Task: estimate the r²SCAN result for the (112) surface of BeSnP2 in I-42d (remark: may be polar).
Answer: surface energy 1.01 J/m2

Task: estimate the r²SCAN result for NaAlF4 in Cmcm.
Answer: mean Bader basin volume (Na) 8.5 Å³, mean Bader basin volume (Al) 3.0 Å³ and mean Bader basin volume (F) 14.6 Å³

Q: What does r²SCAN+rVV10 give for the strontium calcium telluride Sr3Ca5Te8 in R-3m?
A: The nearest neighbours (Ca–Te) is 3.18 Å and the nearest neighbours (Sr–Te) is 3.29 Å.

Task: estimate the HSE06 + SOC result for hole carriers in barium vanadium oxide Ba3V4O13 in C2/c (remark: The holes are so heavy that they may hop rather than move in bands, which the calculation assumes).
Answer: Seebeck coefficient at 600 K (doping 1e+18 per cm³) 774 μV/K, Seebeck coefficient at 600 K (doping 1e+19 per cm³) 576 μV/K, Seebeck coefficient at 600 K (doping 1e+20 per cm³) 377 μV/K and Seebeck coefficient at 600 K (doping 1e+21 per cm³) 171 μV/K

Q: What does r²SCAN with HSE06 band edges give for a beryllium substitutional on aluminum (Be_Al) in cubic aluminum nitride in F-43m (remark: further charges may be stable)?
A: The transition level above valence band (0/-1) is 1.57 eV and the transition level below conduction band (0/-1) is 2.99 eV.

Task: estimate the HSE06 result for a (100) slab of triclinic CaSi2O5 (O-terminated, with Si, O and O beneath, from the bulk band edges).
Answer: surface electron affinity 1.18 eV

Task: estimate the r²SCAN result for the Y-Co-Rh-Zn compound Y2CoRhZn in Imm2.
Answer: bulk modulus 95 GPa

Task: estimate the r²SCAN + SOC result for holes in LaIr4B4 in P42/n (remark: The undoped crystal's own electrons and holes change the coefficient by 10 μV/K or more up to 10²¹ per cm³ at 300 K, up to 10²¹ at 600 K and up to 10²¹ at 900 K, and the second set's often at heavier doping and lower temperature too. Those values, of which some even have their sign reversed, hang on the overlap, and on giving electrons and holes the same relaxation time. r2SCAN can close a real gap. HSE06 gives these bands no gap).
Answer: Seebeck coefficient at 900 K (doping 1e+18 per cm³) 13 μV/K, Seebeck coefficient at 900 K (doping 1e+19 per cm³) 13 μV/K, Seebeck coefficient at 900 K (doping 1e+20 per cm³) 13 μV/K and Seebeck coefficient at 900 K (doping 1e+21 per cm³) 14 μV/K

Task: estimate the r²SCAN result for the Ba-Pd-Au compound Ba2Pd5Au12 in R-3m.
Answer: states at the Fermi level per eV per atom of its element (Ba 5d) 0.23, states at the Fermi level per eV per atom of its element (Pd 4d) 0.33 and states at the Fermi level per eV per atom of its element (Au 5d) 0.072

Task: estimate the r²SCAN result for the lanthanum rhodium germanide LaRh3Ge2 in Imma.
Answer: plasma frequency 2.46 eV, rms Fermi velocity 5.29 ×10⁵ m/s, resistivity times mean free path 45.1 ×10⁻¹⁶ Ω m², lowest plasma frequency 1.80 eV, highest plasma frequency 3.16 eV and resistivity times mean free path along best axis 31.8 ×10⁻¹⁶ Ω m²

Q: What does r²SCAN+rVV10 give for Cs3TlCe2S6 in C2/m?
A: The electron mass (along b) is 15 m_e.

Task: estimate the AM05 result for NaAsS2 in P2_1/c.
Answer: volume 24.1 Å³/atom
When NaAsS2 (P21/c) is measured, the volume is 23.13 Å³/atom (diffraction).